DFT results

brucite Mg(OH)2 (space group P-3m1) by r2SCAN -> volume per atom 8.0 Å3/atom; vs experimental value: volume 8.20 Å³/atom (diffraction)